compound & space group & functional & result & experimental value \\
\hline
Rb3TiCl4F2 & I4/mmm & DFT-HSE06 & calculated minimum direct band gap 3.70 eV & - \\
stillwellite-type BaBAsO5 & - & DFT-HSE06 & calculated minimum direct band gap 5.82 eV; calculated band gap in the presence of spin-orbit coupling 5.82 eV & - \\
BaTi2O5 & C2 & DFT-HSE06 & calculated minimum direct band gap 4.21 eV; calculated band gap in the presence of spin-orbit coupling 3.68 eV & optical gap = 3.4 eV (roughly, at an unstated temperature, from the optical absorption edge, on a single crystal) \\
C20H10Cl2N2O2 & P-1 & DFT-HSE06 & calculated minimum direct band gap 2.02 eV; calculated band gap in the presence of spin-orbit coupling 1.95 eV & - \\
Rb2LiPdF6 & I4/mmm & DFT-HSE06 & calculated minimum direct band gap 2.85 eV & - \\
C8H14ClN3O4 & P-1 & DFT-HSE06 & calculated minimum direct band gap 4.75 eV; calculated band gap in the presence of spin-orbit coupling 4.74 eV & - \\
Na3TiV2Te6 & C2/m & DFT-HSE06 & calculated minimum direct band gap 0.61 eV & - \\
Ba2MnTaO6 & Pnma & DFT-HSE06 & calculated minimum direct band gap 3.01 eV; calculated band gap in the presence of spin-orbit coupling 2.75 eV & - \\
monoclinic AlNbO4 & - & DFT-HSE06 & calculated minimum direct band gap 5.35 eV & - \\
yavapaiite-type BaTi(PO4)2 & - & DFT-HSE06 & calculated minimum direct band gap 4.49 eV; calculated band gap in the presence of spin-orbit coupling 4.45 eV & BaTi(PO4)2 (phase not stated): band gap = 3.8 eV (298 K) \\
CaTiN2 & Pmmn & DFT-HSE06 & calculated minimum direct band gap 1.84 eV; calculated band gap in the presence of spin-orbit coupling 1.84 eV & - \\
Ba2AmSbO6 & R-3 & DFT-HSE06 & calculated minimum direct band gap 2.77 eV & - \\